First-principles data

Compound, Symmetry, Case, lab value, Theory, Remark, Result
C₁₀H₁₀N₂S₆Zn, #15, -, -, r²SCAN+rVV10 shifted to the HSE06 gap, -, direct absorption onset at α = 1 μm⁻¹ 3.35 eV; calculated absorption edge offset above Eg 0.06 eV; direct absorption onset at α = 10 μm⁻¹ 3.75 eV; α at 589 nm (direct transitions only) 0.00 per μm; η_max of an ideal 0.5 μm thick solar cell (direct transitions only) 1.9 %
LiCeF₄, #88, -, -, r²SCAN+U, -, E_above_hull 31 meV atom⁻¹; crystallographic density Dx 4.60 g/cm^3
Sr₂Zn₃In₄Al, #115, -, -, r²SCAN, -, unscreened Drude plasma frequency ħω_p 5.12 eV; smallest principal Drude plasma energy ħω_p 3.87 eV; lowest-energy plasmon 11.37 eV; LSPR quality factor −ε′/ε″ (λ = 633 nm) 0.16; solar absorptivity of the opaque material 40 %; light transmittance τv of a 10 nm layer 20 %
CsInBr₃, #44, -4.5% (001) biaxial strain, -, PBEsol, -, lowest ω_opt(Γ) (< 0 if imaginary) 17.36 cm^-1; mean electronic dielectric constant ε∞ 3.242; direction-averaged n(0) 1.800
ordered Mg₀.₇₅Zn₀.₂₅O, #65, -, -, r²SCAN, -, hole effective mass along a 2.3 m0; effective hole mass along the crystallographic c axis 4.2 m0; hole eff. mass (b direction) 4.7 m0
SbF3, Ama2, -, "a = 7.26, b = 7.46, c = 4.95 Å (single crystal, single-crystal diffraction, on the paper's own axes)", r²SCAN+rVV10, -, a-axis lattice constant 7.207 Å; b lattice parameter 7.296 Å; lattice constant c 4.722 Å
ThZr₂F₁₂, #12, hole carriers, -, HSE06 + SOC, "The holes are so heavy that they may hop rather than move in bands, which the calculation assumes", S at carrier concentration 1e+18 cm⁻³ and T = 600 K 839 μV/K; S at carrier concentration 1e+19 cm⁻³ and T = 600 K 641 μV/K; S at carrier concentration 1e+20 cm⁻³ and T = 600 K 442 μV/K; S at carrier concentration 1e+21 cm⁻³ and T = 600 K 240 μV/K
Cu₃Sb, #147, -, -, r²SCAN, -, modulus of rigidity (G) 23 GPa; Young's modulus (Y) 63 GPa
CaLu2O4, Pnma, -, -, GW (G0W0@r²SCAN), -, calculated minimum vertical gap between the valence and conduction bands 6.16 eV; quasiparticle weight at the valence band maximum 0.78; QP weight at the CBM 0.84; calculated electronic band gap Eg with SOC included 5.96 eV; calculated minimum direct band gap with spin-orbit coupling 5.96 eV
Sr₃ZnGa₂, #65, -, -, r²SCAN, -, average atomic basin volume of strontium from Bader analysis 21.4 Å3; average atomic basin volume of zinc from Bader analysis 35.4 Å3; average atomic basin volume of gallium from Bader analysis 38.1 Å3
PdPt5, P4/mmm, -, -, r²SCAN, "metallic, and in good metals electrons carry most of the heat", κel at 300 K from the Wiedemann–Franz relation 61 W m-1 K-1; bulk modulus divided by modulus of rigidity 4.20; compressional wave velocity 4.07 km s⁻¹; speed of sound (transverse waves) 1.73 km s⁻¹; Debye sound velocity vD 1.96 km s⁻¹; Debye temperature (ΘD) 235 K; minimum lattice contribution to the thermal conductivity 0.68 W m-1 K-1
C12H19BO4, P-1, -, -, r²SCAN+rVV10, -, m*_DOS (electrons) 10 m0; effective density of states in the conduction band at 300 K 8.3e+20 cm^-3; splitting between the lowest and second-lowest conduction bands 0.01 eV; hole effective mass mp* 5.3 m0; DOS effective mass m*_DOS (holes) 7.0 m0; NV (300 K) 4.7e+20 cm^-3
Al₃NP₂, #156, -, -, B3LYP, -, calculated minimum direct band gap 1.547 eV
(NO₂)RhF₆, #10, -, -, r²SCAN+rVV10, -, energy offset ΔE to the next same-spin valence band 0.46 eV
CaFeIrGe2, I-4m2, -, -, r²SCAN, -, stiffness coefficient c11 177 GPa; stiffness coefficient c12 63.1 GPa; stiffness coefficient c13 80.4 GPa; stiffness coefficient c33 171 GPa; stiffness coefficient c44 59.0 GPa; stiffness coefficient c66 53.6 GPa
CaPaNi₂P₂, #164, -, -, r²SCAN, -, Pa 6d orbital occupancy per atom 3.4; Pa 5f orbital occupancy per atom 1.6; occupied Pa 5f band centre relative to EF -1.74 eV; Ni 3d orbital occupancy per atom 8.8; occupied Ni 3d band centre relative to EF -2.33 eV; P 3p orbital occupancy per atom 4.0